Calculated properties

formula & symmetry & experiment & functional & remark & result \\
\hline
Bi4Ti3O12 & Aea2 & Bi4Ti3O12 (Pc): electric polarisation 50 μC/cm² (on a single crystal) & r²SCAN & - & spontaneous electric polarisation (P_s) 64.1 μC/cm2; switching energy barrier ΔE (upper limit) 24.0 meV atom⁻¹; polar double-well depth (upper bound) 24.0 meV atom⁻¹; intrinsic coercive field E_c (upper bound) 7.2 MV/cm; total-energy difference E(nonpolar reference) − E(polar) 24.0 meV atom⁻¹ \\
ferroelectric RDP & No. 43 & spontaneous polarisation 5.6 μC/cm² (below Curie temperature) & r²SCAN & - & spontaneous electric polarisation (P_s) 6.1 μC/cm2; switching energy barrier ΔE (upper limit) 10.2 meV atom⁻¹; polar double-well depth (upper bound) 10.2 meV atom⁻¹; intrinsic coercive field E_c (upper bound) 29.7 MV/cm; total-energy difference E(nonpolar reference) − E(polar) 10.2 meV atom⁻¹ \\
Ca3Ti2O7 & Imm2 & Ca3Ti2O7 (Ruddlesden-Popper, Cmc21): spontaneous polarisation 8 μC/cm² & r²SCAN & - & spontaneous electric polarisation (P_s) 33.3 μC/cm2; switching energy barrier ΔE (upper limit) 1.4 meV atom⁻¹; polar double-well depth (upper bound) 1.4 meV atom⁻¹; intrinsic coercive field E_c (upper bound) 0.9 MV/cm; total-energy difference E(nonpolar reference) − E(polar) 1.4 meV atom⁻¹ \\
KNdGeS4 & No. 4 & - & r²SCAN+rVV10 & 4f levels left out & spontaneous electric polarisation (P_s) 9.1 μC/cm2; switching energy barrier ΔE (upper limit) 5.8 meV atom⁻¹; polar double-well depth (upper bound) 5.8 meV atom⁻¹; intrinsic coercive field E_c (upper bound) 6.1 MV/cm; total-energy difference E(nonpolar reference) − E(polar) 5.8 meV atom⁻¹ \\
C2H8MnN10 & P21 & - & r²SCAN+rVV10 & - & spontaneous electric polarisation (P_s) 0.7 μC/cm2; switching energy barrier ΔE (upper limit) 14.7 meV atom⁻¹; polar double-well depth (upper bound) 9.0 meV atom⁻¹; total-energy difference E(nonpolar reference) − E(polar) 9.0 meV atom⁻¹ \\
Bi2TiO5 (bismuth titanium oxide) & No. 36 & - & r²SCAN & - & spontaneous electric polarisation (P_s) 36.6 μC/cm2; switching energy barrier ΔE (upper limit) 19.9 meV atom⁻¹; polar double-well depth (upper bound) 19.9 meV atom⁻¹; intrinsic coercive field E_c (upper bound) 8.5 MV/cm; total-energy difference E(nonpolar reference) − E(polar) 19.9 meV atom⁻¹ \\
palladium(IV) oxide & No. 186 & - & r²SCAN+rVV10 & - & spontaneous electric polarisation (P_s) 0.0 μC/cm2; switching energy barrier ΔE (upper limit) 8.1 meV atom⁻¹; polar double-well depth (upper bound) 8.1 meV atom⁻¹; total-energy difference E(nonpolar reference) − E(polar) 8.1 meV atom⁻¹ \\
Ba2HfTiO6 (barium hafnium titanium oxide) & No. 99 & - & r²SCAN & - & spontaneous electric polarisation (P_s) 24.4 μC/cm2; switching energy barrier ΔE (upper limit) 10.9 meV atom⁻¹; polar double-well depth (upper bound) 10.9 meV atom⁻¹; intrinsic coercive field E_c (upper bound) 8.1 MV/cm; total-energy difference E(nonpolar reference) − E(polar) 10.9 meV atom⁻¹ \\
SrTi2SnO6 (strontium titanium tin oxide) & No. 107 & - & r²SCAN, at 0 K, by one route & - & spontaneous electric polarisation (P_s) 107.4 μC/cm2 \\